DFT results

r2SCAN+U run on Ag2CuCoF6 in P21/c, no. 14 finished: magnetic moment per atom = 0.2 μ_B/atom
r2SCAN+U run on Cs2KFeF6 double perovskite, (100) surface plane, top layer KFeF4, then F, from the bulk band edges finished: VBM depth below vacuum = 7.0 eV
r2SCAN with HSE06 band edges run on BaZnP2O7 (barium zinc diphosphate) in P-1, no. 2, N replacing O, site 2i at 0.27 0.63 0.09 finished: charge-state transition level (+/0) referenced to the VBM = 0.48 eV, charge-state transition level (+/0) under the CBM = 6.03 eV, charge-state transition level (0/−) referenced to the VBM = 2.37 eV, charge-state transition level (0/−) under the CBM = 4.14 eV
r2SCAN+rVV10 shifted to the HSE06 gap run on Cs2LiSrCl5 in Cmc21, no. 36 finished: photon energy at which the direct absorption coefficient reaches 1 μm⁻¹ = 6.49 eV, theoretical excess of the optical onset over the energy gap = 0.13 eV, photon energy at which the direct absorption coefficient reaches 10 μm⁻¹ = 7.43 eV, α at 589 nm (direct transitions only) = 0.00 per μm, η_max of an ideal 0.5 μm thick solar cell (direct transitions only) = 0.0 %
DFT-HSE06 run on Sr4PdAg3 in R-3m, no. 166 finished: elastic stiffness constant C33 = 48.06 GPa, elastic stiffness constant C44 = 12.18 GPa, Poisson's ratio (Voigt–Reuss–Hill average) = 0.314, longitudinal wave velocity of the polycrystalline aggregate = 2.850 km s⁻¹, vt (polycrystal) = 1.485 km s⁻¹, Debye temperature ΘD from the average sound velocity = 159.5 K
r2SCAN+rVV10 run on Ba5Bi3 in P63/mcm, no. 193, (10-11) surface plane, top layer a half-occupied layer of Ba, then Bi, Ba, BaBi, Ba, Bi, 2 Ba and Bi, from the bulk band edges finished: VBM depth below vacuum = 2.9 eV
DFT-HSE06 run on cubic yttrium sesquioxide in Ia-3, no. 206, pair made of the O self-interstitial and Hf replacing Y (remark: shallow levels aren't counted) finished: most positive stable charge state = 2 e, lowest stable charge state q_min = -2 e
r2SCAN+rVV10 run on Cs2LiAcCl6 in Fm-3m finished: average QTAIM charge of Cs = 0.88 e, average QTAIM charge of Li = 0.92 e, average QTAIM charge of Ac = 2.22 e, average QTAIM charge of Cl = -0.82 e
HSE06+D3(BJ) run on Hf2ZrSe3Te3 in P31m, no. 157 (remark: doubtful: it includes the strain energy of another functional's geometry) finished: heat of formation = -1.2 eV/atom
DFT-r2SCAN run on ordered LiHf0.5Ti0.5PtGa in P-4m2, no. 115 finished: atomic volume = 15 Å³ per atom
r2SCAN+U run on GeVO4 in I41md, no. 109, at 600 K finished: frequency at 50% cumulative lattice thermal conductivity for 100 nm grains = 144 1/cm, frequency at 90% cumulative lattice thermal conductivity for 100 nm grains = 355 1/cm
r2SCAN+rVV10 run on K2SnBr6 (potassium hexabromostannate(IV)) in P21/c, no. 14 finished: electric field gradient Vzz at K = 0.52 ×10²¹ V/m², quadrupole asymmetry parameter for potassium = 0.83, K quadrupolar coupling magnitude = 0.758 MHz, highest K NQR frequency = 0.420 MHz, electric field gradient Vzz at Sn = -0.88 ×10²¹ V/m², quadrupole asymmetry parameter for tin = 0.32
HSEsol run on Ba3Mn2O3S4 in P63, no. 173, on the lattice of Ba3V2O3S4 finished: magnetic moment per atom = 0.5 μ_B/atom
DFT-HSE06 run on Ti4SnC2P in P-6m2, no. 187, (11-20) surface plane, 6.3 Å film finished: density of states N(E) averaged over approximately EF ± 0.2 eV = 0.455 states/eV per atom
DFT-r2SCAN run on Mg7Pd in R-3m, no. 166 finished: atomic volume = 20 Å³ per atom
DFT-r2SCAN run on NaAu2Ga4 in Pnma, no. 62 finished: density of states at the Fermi energy = 0.24 per eV per atom
DFT-r2SCAN run on Li3AlH6 in R-3, at 300 K finished: median phonon mean free path for heat conduction = 29 nm, median group velocity of heat-carrying phonons = 5.1 km s⁻¹, thermal-conductivity-weighted median phonon lifetime = 4.8 ps
MACE-MPA-0 (machine-learned potential) run on ordered InSe0.5S0.5 in P4/nmm, no. 129, 2 + 2 superlattice finished: bulk modulus B0 = 26 GPa
DFT-HSE06 run on Zr2TiV6Mn3 in Immm, no. 71, +1% uniaxial strain along [001], other dimensions held finished: density of states N(E) averaged over approximately EF ± 0.4 eV = 0.666 states/eV per atom, E(ε) − E(0) = 1.472 meV atom⁻¹, uniaxial normal stress (compression negative) = 3.263 GPa
DSH run on Li2SiS3 in Cmc21 finished: theoretical minimum direct band gap = 5.313 eV
MS1 run on Mg2PbF6 in P-31m, no. 162, (10-11) surface plane, 10.3 Å film finished: E_vac − E_CBM = 2.4 eV
DFT-HSE06 run on CdI3 in C2 finished: energy at which optical absorption first reaches 10 per micrometre = 3.103 eV, optical reflectance for 589 nm light = 15.85 %, n(589 nm) = 2.323, imaginary refractive index (589 nm) = 0.000, n(193 nm) = 1.916, imaginary refractive index (193 nm) = 0.604
HSE06 + spin-orbit coupling run on RbAlF4 (rubidium tetrafluoroaluminate) in P4/mbm, no. 127, negative charge carriers (e⁻) finished: Seebeck coefficient S at T = 900 K and doping concentration 1e+18 cm⁻³ = -546 μV/K, Seebeck coefficient S at T = 900 K and doping concentration 1e+19 cm⁻³ = -349 μV/K, Seebeck coefficient S at T = 900 K and doping concentration 1e+20 cm⁻³ = -164 μV/K
PET-OMat-S+D3(BJ) (machine-learned potential) run on rock-salt RbF in Fm-3m, +1% uniaxial strain along [110] finished: atomic volume = 23 Å³ per atom [observed: unstrained RbF (Fm-3m): volume 22.43 Å³/atom (diffraction)]
DFT-r2SCAN run on BaRh2Sb2 in P4/nmm finished: real dielectric function ε1(633 nm) = -1.6, ε2 at 633 nm = 11
r2SCAN + spin-orbit coupling run on BaGaF5 in P212121, no. 19, p-type carriers (remark: The holes are so heavy that they may hop rather than move in bands, which the calculation assumes) finished: (PF/τ)_max (300 K) = 7.3 ×10¹⁰ W/(m K² s), (PF/τ)_max (600 K) = 7.7 ×10¹⁰ W/(m K² s), (PF/τ)_max (900 K) = 7.5 ×10¹⁰ W/(m K² s)
r2SCAN+rVV10 with HSE06 band edges run on rhombohedral Ba3W2O9(01-12) covered by cubic CaS(100) finished: valence band offset of CaS with respect to Ba3W2O9 = 1.98 eV, conduction band offset of CaS with respect to Ba3W2O9 = 0.449 eV
DFT-r2SCAN run on PdNiIn3 in P3m1 finished: atomic volume = 19 Å³ per atom
DFT-r2SCAN run on Ca3ScHf2As6 in C2/m, no. 12 finished: spectral position of the reflectivity minimum = 410 nm, reflectivity at the bottom of the spectral dip = 26 %
DFT-HSE06 run on beta-Ga2O3 in C2/m, Ti on Ga's site next to a vacancy of O finished: metastable charge-state transition level (3+/2+) referenced to the VBM = 2.87 eV, metastable charge-state transition level (3+/2+) under the CBM = 1.31 eV, metastable charge-state transition level (2+/+) referenced to the VBM = 2.28 eV, metastable charge-state transition level (2+/+) under the CBM = 1.90 eV
r2SCAN + spin-orbit coupling run on ErBi2O4Br in P4/mmm, no. 123 finished: relaxation-time-normalized electrical conductivity of the undoped crystal parallel to the a axis at 900 K = 0.00029 ×10¹⁸ per Ω m s, c-axis electrical conductivity per relaxation time σ/τ of the undoped material at 900 K = 0.00018 ×10¹⁸ per Ω m s
SevenNet-0+D3(BJ) (machine-learned potential) run on La2TeSeCl2 in Pmm2, no. 25 finished: atomic volume = 33 Å³ per atom